Simulation summary

Task: estimate the DFT (r2SCAN) result for Sr2MgPt2Al intermetallic [Ibam].
Answer: mean atomic volume 24.0 A^3/atom

Q: What does DFT (r2SCAN) give for NiAs-type MgTe [P63/mmc]?
A: The mean atomic volume is 26.3 A^3/atom.
When MgTe (P63mc) is measured, the volume is 33.00 Å³/atom (diffraction).